| Formula | Space group | expt. | Theory | Result |
|---|---|---|---|---|
| KNb₃O₈ | Cmcm, #63 | volume 14.91 Å³/atom (diffraction) | LDA | mean atomic volume 14.4 Å³ per atom |
| Zr₄V₃N₇ | R3m, #160 | - | PBEsol+DMFT | largest persistent d-electron local moment in the paramagnet 1.861 μ_B; maximum short-time (τ = 0) d-shell moment 2.392 μ_B |
| K₂Ca₂PoO₆ | C2/m, #12 | - | r2SCAN shifted to the HSE06 gap | long-wavelength limit of the optical refractive index n∞ 1.79; high-frequency dielectric constant 3.21; refractive index at a wavelength of 589 nm 1.84; optical birefringence (λ → ∞) 0.084; birefringence at a wavelength of 589 nm 0.098; νd 20 |
| AgPdGaF6 | P42nm | - | r2SCAN | ⟨q_Bader⟩(Ag) 0.83 e; ⟨q_Bader⟩(Pd) 1.35 e; ⟨q_Bader⟩(Ga) 2.20 e; ⟨q_Bader⟩(F) -0.73 e |
| Mn₂OF₂ | C2/c, #15 | - | r2SCAN+U | Mn–O nearest-neighbor distance 2.00 Å; Mn–F nearest-neighbor distance 2.12 Å |
| high-temperature monoclinic CrI₃ | - | - | r2SCAN+U+rVV10 shifted to the HSE06 gap | theoretical absorption onset energy minus bandgap 0.26 eV; photon energy at which the direct absorption coefficient reaches 10 μm⁻¹ 2.19 eV; direct absorption coefficient at 589 nm 3.2 per μm; limiting efficiency of a 0.5-micrometre-thick solar cell based on the direct absorption spectrum 19.7 % |
| Zr₁₀VBi₅ | I422, #97 | - | r2SCAN | theoretical energy gap 0.00 eV |
| ThSbNSe2 | P4/nmm | - | r2SCAN+rVV10 | theoretical energy gap 0.00 eV |